| formula | symmetry | system | functional | remark | result | measured |
|---|---|---|---|---|---|---|
| CaTeF6 | Fm-3m | - | r2SCAN shifted to the HSE06 gap+SOC | - | direct absorption edge (α = 10 μm⁻¹) 5.46 eV; absorption coefficient at 589 nm from direct transitions 0.00 per μm; maximum theoretical PV efficiency for a 0.5-micrometer-thick absorber (direct absorption only) 0.0 % | - |
| Bi2ScInO6 | R3 | - | r2SCAN | - | high-frequency dielectric constant 5.36; ionic contribution to the dielectric constant 28.6; index of refraction 2.32; optical birefringence 0.075; below-gap reflectance 0.157; αel 20.0 Å³ per formula unit | - |
| Sr2MgAs2 | Cmc2_1 | - | r2SCAN+rVV10 shifted to the HSE06 gap | - | theoretical energy difference ΔE (absorption onset minus band gap) 0.15 eV; direct absorption edge (α = 10 μm⁻¹) 2.63 eV; absorption coefficient at 589 nm from direct transitions 3.1 per μm; maximum theoretical PV efficiency for a 0.5-micrometer-thick absorber (direct absorption only) 21.2 % | - |
| Co2UN2 | P-3m1 | - | r2SCAN | - | crystallographic density Dx 11.09 g/cm³; signed distance to the hull of all other phases (positive above) 463 meV atom⁻¹; cohesive energy Ec 5.37 eV per atom; N(EF) 0.52 per eV per atom | - |
| TiRhPdGe | I-4m2 | - | r2SCAN | - | average imaginary part of the interband relative permittivity (800–2500 nm) 30 | - |
| ZnTlGaSe2Te2 | C2 | - | HSE03 | - | theoretical minimum direct band gap 0.885 eV; harmonic average of the effective mass of holes over crystal directions 0.210 mₑ | - |
| Sr4SiTeSe | I212121 | - | r2SCANh | - | atomic volume 32.7 A^3/atom | - |
| RbCuTiSeS2 | P2_1/m | - | r2SCAN | - | effective hole mass parallel to b 0.36 mₑ; effective mass of holes in the [101] direction 1.3 mₑ | - |
| W2ReSSe5 | Cm | - | r2SCAN+D3(BJ) | - | minimum first-shell distance around Re 2.366 Å; longest center-to-vertex distance in the Re coordination polyhedron 2.535 Å | - |
| Ba5Bi3 | P6_3/mcm | - | r2SCAN+rVV10 | - | rms vibrational amplitude of barium along a single axis at T = 298 K 0.148 Å; rms vibrational amplitude of bismuth along a single axis at T = 298 K 0.122 Å | - |
| BaMgGa | P-62m | - | r2SCAN | - | atomic volume 30.4 A^3/atom | - |
| Ti2Co2SiGe | Pmc21 | Pmc21 order with 25% unlike pairs | PBEsol | - | atomic volume 13.0 A^3/atom | - |
| Zn2GeO4 (zinc germanate) | I-42d | under 9 GPa | r2SCAN | without LO-TO splitting | ω_max(Γ) 801 1/cm | Zn2GeO4 (R-3) at ambient pressure: highest zone-centre phonon = 802 cm⁻¹ (micro-Raman) |
| Y2PtGe | Amm2 | - | HSE06 | - | wavenumber of the lowest-lying optical phonon at the Brillouin zone centre (negative if imaginary) 85.67 1/cm | - |
| Cu2ZnSnTe3Se | Cm | - | Boltzmann equation in r2SCAN+rVV10 | - | Wigner coherence term as a fraction of the total lattice thermal conductivity at 300 K (r2SCAN, Boltzmann transport) 1.21 %; mean phonon Γ/ω (r2SCAN+vdW, 300 K) 1.5 % | - |
| Mg2MnVO6 | P1 | - | r2SCAN+U shifted to the HSE06 gap | - | n (λ = 589 nm, E at 28° to a) 2.72; n at 589 nm along the indicatrix axis 40° from the crystallographic c axis 2.83; refractive index for 589 nm light polarised at an angle of 55° to the b-axis 3.55 | - |
| Na3MoN3 | Cc | - | r2SCAN | - | theoretical band gap Eg 1.86 eV | - |
| Mg2TiRh4In | P4/mmm | - | r2SCAN | - | free-carrier plasma frequency 3.91 eV; root mean square (RMS) electron velocity on the Fermi surface 5.97 ×10⁵ m/s; ρ0λ product 21.4 ×10⁻¹⁶ Ω m²; lowest Drude plasma frequency 3.76 eV; largest principal plasma frequency 4.20 eV; ρ0λ along the best axis 19.6 ×10⁻¹⁶ Ω m² | - |
| P-3m1 BaMg2Bi2(0001) on P4/mmm K2PdCl4(100) | - | - | r2SCAN+rVV10 with HSE06 band edges | - | VBO (BaMg2Bi2 relative to K2PdCl4) 2.75 eV; CBO (BaMg2Bi2 relative to K2PdCl4) 0.268 eV | - |
| rhombohedral bismuth(III) selenide | - | tantalum-on-bismuth substitution (Ta_Bi), substituted fraction x = 1/14 | rVV10 | doubtful: the moment doesn't fit the electron count, so bands are partly filled on this k-mesh | cell spin magnetic moment 1.313 μ_B; largest atomic spin magnetic moment 0.478 μ_B | - |
| SrNi2(AsO4)2·2H2O | C2/m | - | r2SCAN+U | - | crystallographic density Dx 4.41 g/cm³ | - |
| LaBi8Fe7(BO3)16 | P-1 | - | r2SCAN+U | - | ΔHf -2.20 eV per atom | - |
| PtSe2 (platinum diselenide) | R-3m | hole-type charge carriers | HSE06+SOC | - | 900 K Seebeck coefficient when doped to 1e+18 carriers per cubic centimeter -136 uV/K; 900 K Seebeck coefficient when doped to 1e+19 carriers per cubic centimeter 363 uV/K; 900 K Seebeck coefficient when doped to 1e+20 carriers per cubic centimeter 278 uV/K; 900 K Seebeck coefficient when doped to 1e+21 carriers per cubic centimeter 106 uV/K | - |
| Na8Cu5O10 | Cm | - | r2SCAN | - | effective electron mass in the b direction 0.58 mₑ; electron m* at 3° relative to the c axis 2.3 mₑ; electron effective mass at 3° from the normal to the bc plane 12 mₑ | - |
| WCoAl5 | P4/mmm | - | HISS | without LO-TO splitting | ω_max(Γ) 392 1/cm | - |
| CuHgSeBr | Pmma | interstitial hydrogen atom (H_i), growth conditions giving the lowest defect formation energy | r2SCAN+rVV10 with HSE06 band edges | - | formation energy for EF in the middle of the band gap 1.38 eV | - |
| HfMoNb | P4/nmm | - | PBEsol | - | K0 161 GPa | - |
| R3m KNO3(11-20) on R-3c Al2O3(0001) | - | - | r2SCAN+rVV10 with HSE06 band edges | - | VBO (KNO3 relative to Al2O3) -0.758 eV; CBO (KNO3 relative to Al2O3) -3.90 eV | - |
| MoCo2Ru | Pmm2 | - | r2SCAN | - | ΔHf 0.12 eV per atom | - |
| Al3BC | Pnma | - | GW (G0W0@r2SCAN) | - | theoretical band gap Eg 1.11 eV | - |
| LiMnPO4 (lithium manganese phosphate) | Pnma | - | revPBE+D3 | D3 may have made this false | ΔHf -2.14 eV per atom | - |
| Li2PtSn | F-43m | - | HISS | - | theoretical band gap Eg 0.00 eV | - |